Calculated properties

1. gallium orthovanadate [C2/m], on the lattice of AlVO4: M05-2X theoretical energy gap 7.09 eV
2. BeCdGeS3O [P1], +1% biaxial strain in the (010) plane: HSE06 hybrid DFT theoretical energy gap 2.94 eV
3. ordered PtS0.5Se1.5 [Cm], at 2 GPa: HSE06+D3(BJ) theoretical energy gap 0.00 eV
4. EuBi2O6 [P-31m]: HSE06 hybrid DFT theoretical energy gap 0.00 eV
5. Ti6Nb3FeRu2 [Cmmm]: DFT (PBEsol) theoretical energy gap 0.00 eV
6. Sc2SbO2 [I4/mmm]: LAK theoretical energy gap 0.00 eV
7. Pd3S [Cmcm], -2% biaxial strain in the (010) plane: r2SCAN meta-GGA theoretical energy gap 0.00 eV
8. Ag2PbBr4 [C2/m], +1.5% biaxial strain in the (010) plane, other dimensions held: r2SCAN meta-GGA (remark: doubtful: it relaxed to a cell whose proportions differ from the given one's by over 8%) theoretical energy gap 2.80 eV
9. CdSbO2F [P2_1/m], +2% uniaxial strain along [010]: HSEsol theoretical energy gap 3.00 eV
10. C15H22O2 [P21]: HSE06 hybrid DFT theoretical energy gap 4.25 eV
11. InAl2NAs2 [P3m1]: HSE12s theoretical energy gap 0.00 eV
12. In6GaPAs6 [R3m]: HSE12 theoretical energy gap 0.52 eV
13. cesium hexafluoroiodate(V) [R-3]: DFT-LDA theoretical energy gap 4.05 eV
14. Fe2NiCuN [P4/mmm]: HSE06 hybrid DFT theoretical energy gap 0.00 eV
15. CuH3IO6·H2O [P2_12_12_1]: HSE06 hybrid DFT theoretical energy gap 3.85 eV
16. 2H-molybdenum sulfoselenide: HSE06 hybrid DFT theoretical energy gap 1.36 eV [measured: MoSeS (P3m1): band gap = 1.96 eV (film, 1 layer, 13 K, scanning tunnelling spectroscopy)]